compound & symmetry & case & method & remark & result & observed \\
\hline
monoclinic S$_3$SeSn$_2$ & Pm & - & r2SCAN+rVV10 and r2SCAN & - & maximum longitudinal piezoelectric stress coefficient 0.08 C/m2; largest longitudinal piezoelectric charge coefficient 2.1 pC/N; maximum shear piezoelectric coefficient d 3.9 pC/N; magnitude of d$_h$ 1.3 pC/N; maximum g$_{33}$ over all directions 28.6 mV m/N; highest thickness coupling coefficient k_t² 0.1 % & - \\
triclinic CoO$_6$Sr$_2$W(1$\bar{1}$0) surface & P$\bar{1}$ & terminated by half a plane of Co over SrO$_2$, from the bulk band edges & r2SCAN+U & - & surface ionization energy 4.54 eV & - \\
Nb5VRu6 & Immm & - & DFT (r2SCAN) & - & modulus of elasticity in shear 87.7 GPa; elastic modulus 235 GPa; Poisson ratio 0.34; volumetric mass density 10.1 g/cc; bulk modulus of elasticity 250 GPa; universal anisotropy index A^U 0.16 & - \\
tetragonal Ga$_2$HfTi & I4$_1$md & - & DFT (r2SCAN) & - & average volume per atom 17.5 Å3/atom & - \\
tetragonal GaPdSc$_2$ & P4/mmm & - & DFT (r2SCAN) & - & electric field gradient V$_{zz}$ at Sc -1.31 ×10²¹ V/m²; η$_Q$(Sc) 0.90; abs(C$_Q$) for Sc 6.98 MHz; highest ν$_{NQR}$(Sc) 1.36 MHz; electric field gradient V$_{zz}$ at Pd 2.59 ×10²¹ V/m²; η$_Q$(Pd) 0.00 & - \\
C$_{23}$N$_{25}$Si$_{52}$ glass (ρ = 2.590 g/cm³) & - & - & r2SCAN+rVV10 & a learned potential made the glass & Cahill-Pohl minimum thermal conductivity at 300 K 1.5 W m-1 K-1; high-temperature minimum thermal conductivity (Cahill model) 2.1 W m-1 K-1; compressional wave velocity 9.41 km/s; shear-wave velocity V$_S$ 5.88 km/s & - \\
tetragonal Au$_4$Hf & I4/m & - & MACE-MPA-0 (machine-learned potential) & - & isotropic shear modulus μ (Hill approximation) 34.07 GPa; Young's modulus E in the Hill approximation 95.21 GPa; elastic stiffness c11 193.0 GPa; elastic stiffness c12 133.9 GPa; elastic stiffness c13 139.2 GPa; elastic stiffness c33 179.6 GPa & - \\
ScIr2O6 & P42/mnm & - & DFT (r2SCAN) & - & ΔH$_f$ -1.69 eV/atom & - \\
LaScO$_3$/KTaO$_3$, strained to LaScO$_3$ (001) & - & - & a dielectric-dependent hybrid + spin-orbit coupling & this method failed a lab check: barrier for electrons & conduction band discontinuity ΔE$_c$ (positive if higher in KTaO$_3$) -2.461 eV & - \\
hexagonal SeV(10$\bar{1}$2) surface & P6$_3$/mmc & terminated by Se over 2 V, from the bulk band edges & hybrid DFT (HSE06) & - & conduction band minimum below the vacuum level 2.40 eV & - \\
MgPdPt2O6 & Cmmm & at 600 K & DFT (r2SCAN) & - & heat-carrier mean free path (median) 46 nm; median group speed of heat-conducting phonon modes 3.2 km/s; median heat-carrier lifetime 12 ps & - \\
orthorhombic Ba$_2$BiSb$_2$ & Immm & - & r2SCAN+rVV10 & - & modulus of elasticity in shear 19 GPa; elastic modulus 50 GPa & - \\
monoclinic Ca$_2$NPZn & P2$_1$/m & at 300 K & DFT (r2SCAN) & - & cubic anharmonic force as a percentage of the harmonic force at classical thermal displacements 19; percentage contribution of four-phonon processes to the scattering of heat-carrying phonons 5; percentage of κ$_{lat}$ carried by phonon coherences 4 & - \\
rhombohedral MgPd$_4$Sc$_3$ & R$\bar{3}$m & - & DFT (r2SCAN) & - & imaginary part of the dielectric constant due to interband transitions at 3 eV 5.8; imaginary part of the dielectric constant due to interband transitions at 5 eV 13 & - \\
hexagonal La$_4$O$_{13}$Si$_3$Yb & P6$_3$ & - & DFT (r2SCAN) & - & modulus of elasticity in shear 53 GPa; elastic modulus 140 GPa & - \\
triclinic AgI$_3$O$_9$Pd & P$\bar{1}$ & - & r2SCAN+D4 & - & average volume per atom 15.3 Å3/atom & volume = 15.61 Å³/atom (173 K, diffraction) \\
monoclinic F$_5$ScSn & C2/c & - & r2SCAN shifted to the HSE06 gap & - & b-axis refractive index at 589 nm 1.62; index of refraction at 589 nm approximately perpendicular to the bc-plane 1.68; 589 nm refractive index for polarization 3° off the c-axis 1.70 & - \\
orthorhombic ScAlN$_2$ (010) [wurtzite (10-10)]/tetragonal BaHI (001) interface & - & - & r2SCAN+rVV10 & - & work of separation 0.40 J/m^2; shortest distance across the interface 3.18 Å; interfacial dipole energy 0.03 eV & - \\
Ti2Pd5 & C2/c & - & DFT (r2SCAN) & - & dip position in the reflection spectrum 520 nm; reflectivity at the dip 53 % & - \\
monoclinic BaMnO$_8$S$_2$ & C2/m & - & r2SCAN+U & - & electric field gradient V$_{zz}$ at Ba -14.0 ×10²¹ V/m²; η$_Q$(Ba) 0.33; abs(C$_Q$) for Ba 80.1 MHz; highest ν$_{NQR}$(Ba) 40.8 MHz; electric field gradient V$_{zz}$ at Mn -2.25 ×10²¹ V/m²; η$_Q$(Mn) 0.25 & - \\
tetragonal Sn$_3$Sr$_5$ & I4/mcm & conduction electrons & HSE06 + spin-orbit coupling & - & max. power factor/τ (T = 600 K) 11 ×10¹⁰ W/(m K² s); max. power factor/τ (T = 900 K) 18 ×10¹⁰ W/(m K² s) & - \\
C6H12MnO14P2 & P-1 & - & r2SCAN+U+rVV10 & - & average spin moment per Mn atom including induced moments 5 μB & - \\
cubic CdTe (111)B/orthorhombic SiS$_2$ (100) interface & - & - & r2SCAN+rVV10 & - & work of separation 0.164 J/m^2; shortest distance across the interface 2.77 Å; interfacial dipole energy 0.756 eV & - \\
rhombohedral Fe$_3$Se$_8$ & R$\bar{3}$ & - & DFT (r2SCAN) & - & magnetization M 0.28 μB/atom & - \\
Na4AuTl & Fmmm & - & DFT (r2SCAN) & - & perceptual lightness L* 89; colour parameter a* -3; CIELAB b* (+ yellow, − blue) 3; CIELAB chroma C* 4 & - \\
CsI3LiRb & Cmcm, no. 63 & - & r2SCAN+rVV10 & - & energy above hull (E$_{hull}$) 6 meV per atom; E$_{coh}$ 2.89 eV/atom; volumetric mass density 4.03 g/cc; formation enthalpy with spin-orbit coupling -1.613 eV/atom & - \\
triclinic S$_{16}$Se$_{13}$Ti$_2$W$_8$ & P$\bar{1}$ & - & r2SCAN+rVV10 & - & average volume per atom 21.9 Å3/atom & - \\
mazorite (Ba$_3$O$_8$P$_2$) & - & Eu replacing Ba, site 3a at 0 0 0 & r2SCAN with HSE06 band edges & - & (0/+) thermodynamic transition level above the valence band edge 2.51 eV; (0/+) thermodynamic transition level below the conduction band edge 4.49 eV & - \\
Ta4W2Ga3C3 & C2/c & - & DFT (r2SCAN) & - & calculated band-gap energy 0.00 eV & - \\
orthorhombic CrPt$_4$Ru & Amm2 & - & DFT (r2SCAN) & doubtful & average volume per atom 14.9 Å3/atom & - \\
TaWS4 & Pmmn & sheet, 1 layer & rVV10 & - & energy of cleavage 0.47 J/m^2 & - \\
KNaCo2Br8 & P1 & - & hybrid DFT (HSE06) & - & calculated minimum vertical gap between the valence and conduction bands 2.09 eV & - \\